indium monoantimonide | GGA-PBEsol | G_Hill 19.81 GPa | Young's modulus (Voigt–Reuss–Hill average) 51.44 GPa | elastic tensor component C11 60.27 GPa | elastic tensor component C12 33.73 GPa | elastic tensor component C44 25.91 GPa | maximum zone-centre phonon frequency ω_max of the modelled cell 171.2 1/cm; vs measured: shear modulus = 23 GPa (isotropic average), Young's modulus = 61.9 GPa (zincblende, isotropic polycrystal average), C11 = 67.2 GPa (zincblende, 298 K), C12 = 37.35 GPa (zincblende, 298 K), C44 = 31.32 GPa (single crystal, 0 K, ultrasonic pulses)
KCdBi (P4/nmm) | PET-OMAD-S (machine-learned potential) | G_Hill 11.51 GPa | Young's modulus (Voigt–Reuss–Hill average) 29.07 GPa | elastic tensor component C11 44.65 GPa | elastic tensor component C12 11.80 GPa | elastic tensor component C13 11.56 GPa | elastic tensor component C33 28.72 GPa
HfSiO4 (I41/amd), at 3 GPa | GGA-PBEsol | G_Hill 111.4 GPa | Young's modulus (Voigt–Reuss–Hill average) 290.2 GPa | elastic tensor component C11 459.6 GPa | elastic tensor component C12 80.00 GPa | elastic tensor component C13 160.0 GPa; vs measured: HfSiO4 (I41/amd) at ambient pressure: Young's modulus = 297 GPa (powder, nanoindentation)
B20 ruthenium monosilicide, under an applied pressure of 4.5 GPa | GGA-PBE | G_Hill 108.2 GPa | Young's modulus (Voigt–Reuss–Hill average) 281.0 GPa | elastic tensor component C11 329.3 GPa | elastic tensor component C12 183.5 GPa | elastic tensor component C44 141.1 GPa